compound & method & cell volume V [Å³] \\
\hline
TiH2 (I4/mmm, 6 atoms per cell, diffraction) & experiment & 43.5 \\
TiO2 (I41/amd, Z = 4, powder X-ray diffraction) & experiment & 136.9 \\
PuFe2 (MgCu2 type, Fd-3m, Z = 8) & experiment & 370 \\
YMnO3 (hexagonal ferroelectric, P63cm, Z = 6, 300 K, neutron powder diffraction) & experiment & 374.8 \\
KCo(Au(CN)2)3 (trigonal, P312, Z = 1, single crystal, 298 K, X-ray diffraction) & experiment & 315.3 \\
HoGe2Ir (Immm, 32 atoms per cell, diffraction) & experiment & 596.6 \\
K2ReF6 (trigonal, P-3m1, Z = 1) & experiment & 136.8 \\
SnAs (cubic, Fm-3m, 8 atoms per cell) & experiment & 184.4 \\
SnO2 (rutile, P42/mnm, Z = 2) & experiment & 71.38 \\
Y5Bi3 (Pnma, Z = 4, diffraction) & experiment & 923.9 \\
LaErS3 (Pnma, Z = 12, 193 K, diffraction) & experiment & 1403 \\
YbF3 (orthorhombic beta-YF3 type, Pnma, 16 atoms per cell, 293 K, Pnma setting, X-ray diffraction) & experiment & 186.9 \\
Y4CdNi (F-43m, 96 atoms per cell, Guinier powder X-ray diffraction) & experiment & 2493 \\
CaAlB3O7 (Cmme, Z = 4, diffraction) & experiment & 408.3 \\
N2H12NiC6O6 (P21, 54 atoms per cell, 293 K, diffraction) & experiment & 468.4 \\
CdAl2Se4 (thiogallate, I-4, Z = 2) & experiment & 352.6 \\
Li3BN2 (P42/mnm, 12 atoms per cell, diffraction) & experiment & 113.4 \\
CsCu2I3 (Cmcm, 24 atoms per cell, diffraction) & experiment & 847.2 \\
MnS (NaCl type, Fm-3m, Z = 4, powder, 301 K, X-ray diffraction) & experiment & 142.4 \\
Ba2B6H4O13 (P21, Z = 2, 296 K, diffraction) & experiment & 493.2 \\
KInW2O8 (P-3c1, 24 atoms per cell, diffraction) & experiment & 421.4 \\
ScCuO2 (P63/mmc, 8 atoms per cell, 100 K, diffraction) & experiment & 102.2 \\
NpSe (Fm-3m, 8 atoms per cell, 300 K) & experiment & 195.5 \\
Fe3P2H16O16 (C2/m, Z = 2, diffraction) & experiment & 620 \\